Simulation summary

NaBeBO3 in P63/m | r2SCAN | volume 10.1 Å³ per atom
Sb4O5 in P3m1, trigonal | r2SCAN | volume 21.1 Å³ per atom
Cd2HgS3 in I-4m2, tetragonal | PBEsol | volume 25.0 Å³ per atom
CsNaTa2O6 in Fm-3m, cubic | r2SCAN | volume 13.1 Å³ per atom
SrI2 in Pnma | r2SCAN+rVV10 | volume 45.9 Å³ per atom; vs measured: volume 42.38 Å³/atom (diffraction)
wurtzite ZnS in P63mc, hexagonal, (0001) biaxial strain, ε = +1% | Stillinger-Weber (force field) | volume 19.9 Å³ per atom; vs measured: unstrained ZnS (P63mc): volume 19.81 Å³/atom (diffraction)
hexagonal La2O3 in P-3m1, trigonal, (0001) biaxial strain, ε = +1.2% | PET-OMat-S (machine-learned potential) | volume 16.7 Å³ per atom; vs measured: unstrained La2O3 (Ia-3): volume 18.62 Å³/atom (diffraction)
GaAlP2 in P-4m2, tetragonal | LDA | volume 20.1 Å³ per atom